Calculated properties

radium thorium selenide Ra₃ThSe₇ (Imm2) | r²SCAN+rVV10 | V/N 33.2 Å³ per atom
Sr3P4 (Fdd2), Ge on P's site, site 16b at 0.08 0.5 1.0 | r²SCAN+rVV10 with HSE06 band edges | luminescence band width at 300 K for capture of a hole by the defect with charge -1 0.28 eV
ZnSc₂O₄ spinel, Scᵢ, in the growth that favours it most | r²SCAN with HSE06 band edges (remark: further charges may be stable) | formation energy in the +3 charge state with the Fermi level at the valence band maximum -6.65 eV | formation energy in the +2 charge state with the Fermi level at the valence band maximum -2.39 eV
intermetallic Nb₄VMo₅ (P4/mmm) | r2SCAN meta-GGA | V/N 16.2 Å³ per atom
intermetallic Mn₃CoNi₄ (P4/mmm) | r2SCAN meta-GGA | net magnetization 1.88 μB per atom
BaRhAgSn2 (I-4m2) | r2SCAN meta-GGA | mean atoms-in-molecules (AIM) charge on Ba 1.31 e | mean atoms-in-molecules (AIM) charge on Rh -0.79 e | mean atoms-in-molecules (AIM) charge on Ag -0.43 e | mean atoms-in-molecules (AIM) charge on Sn -0.05 e
scandium zirconium rhodium silicide Sc₂ZrRh₃Si₃ (Amm2) | r2SCAN meta-GGA | shortest Rh–Si distance 2.49 Å | shortest Sc–Si distance 2.73 Å | shortest Zr–Si distance 2.75 Å
calcium nickel germanide Ca₂Ni₃Ge₂ (C2/m) | r2SCAN meta-GGA | formation energy -0.44 eV per atom
cesium lithium gallium arsenide Cs₂LiGaAs₂ (P4̄m2) | HSE06+D3 | calculated electronic band gap 0.73 eV
intermetallic CoPt₂Pd₂ (I4/mmm) | PBEsol+DMFT | maximum long-time d-shell magnetic moment in the paramagnetic phase 1.496 μB | largest instantaneous d-shell magnetic moment 1.897 μB | quasiparticle mass enhancement 2.239
copper manganese oxide Cu₃Mn₄O₁₂ (Im3̄) | r²SCAN+U | saturation magnetization 0.047 T | spin polarization at the Fermi level 62 %
indium(III) antimonide-I | SCAN | B0 43 GPa; vs measured: bulk modulus 48.1 GPa (single crystal, 0 K, ultrasonic pulses)
bismuth palladium oxide Bi₂PdO₄ (P4/ncc) | r2SCAN meta-GGA | oxygen 2p occupation number per atom 4.9 | band center ε_2p − E_VBM of occupied O states -4.67 eV
intermetallic ScZnGa₄ (Immm) | r2SCAN meta-GGA | scandium 3d occupation number per atom 2.1 | occupied Sc 3d band center relative to the Fermi level -2.02 eV | zinc 3d occupation number per atom 10 | occupied Zn 3d band center relative to the Fermi level -7.77 eV | gallium 4s occupation number per atom 1.1 | occupied Ga 4s band center relative to the Fermi level -6.57 eV
Fe₃TiSn₂(PO₄)₆ (R3) | r²SCAN+U shifted to the HSE06 gap | zero-frequency electronic refractive index 1.94 | electronic dielectric constant 3.75 | real part of the complex refractive index at 589 nm 2.01 | static electronic birefringence 0.105 | birefringence at a wavelength of 589 nm 0.062 | optical absorption edge at 1 μm⁻¹ (direct transitions only) 1.31 eV
Hf₂Ge₀.₇₅Ga₀.₂₅ (I4/mcm), chemically disordered alloy | r2SCAN meta-GGA | mixing enthalpy ΔH_mix -8.9 meV/atom | interaction parameter Ω -0.142 eV per shared site | ρ_calc 12.31 g cm⁻³ | V/V_Vegard − 1 0.0 %